Ba1 Li1 (Pm-3m); GGA-PBEsol; room-temperature resistivity: 41 micro-ohm cm
AlB2-type ZrB₂ (P6/mmm), at 10 GPa; r2SCAN meta-GGA; room-temperature resistivity: 4 micro-ohm cm [experiment: ZrB2 (P6/mmm) at ambient pressure: resistivity = 9.2 μΩ cm (298 K)]
B2 Ca1 Co2 (I4/mmm); GGA-PBEsol; room-temperature resistivity: 22 micro-ohm cm
hexagonal TaB₂; GGA-PBEsol; room-temperature resistivity: 10 micro-ohm cm [experiment: resistivity = 37 μΩ cm (hexagonal)]
B1 LaS; GGA-PBEsol; room-temperature resistivity: 14 micro-ohm cm [experiment: resistivity = 25 μΩ cm (cubic)]
C2 Hf1 Nb1 (P4/mmm); GGA-PBEsol; room-temperature resistivity: 19 micro-ohm cm
B11 ZrAg (P4/nmm), at 9 GPa; GGA-PBEsol; room-temperature resistivity: 12 micro-ohm cm
Cu, -1.6% biaxial strain in the (001) plane; r2SCAN meta-GGA; room-temperature resistivity: 2 micro-ohm cm [experiment: unstrained Cu (fcc, Fm-3m): resistivity = 1.71 μΩ cm (300 K)]
B2 RuAl (Pm-3m); r2SCAN meta-GGA; room-temperature resistivity: 7 micro-ohm cm [experiment: resistivity = 14.3 μΩ cm (polycrystal, 300 K, van der Pauw)]
B2 ZrRu; r2SCAN meta-GGA; room-temperature resistivity: 6 micro-ohm cm
CsCl-type YCu; r2SCAN meta-GGA; room-temperature resistivity: 19 micro-ohm cm
rock-salt YSe; GGA-PBEsol; room-temperature resistivity: 28 micro-ohm cm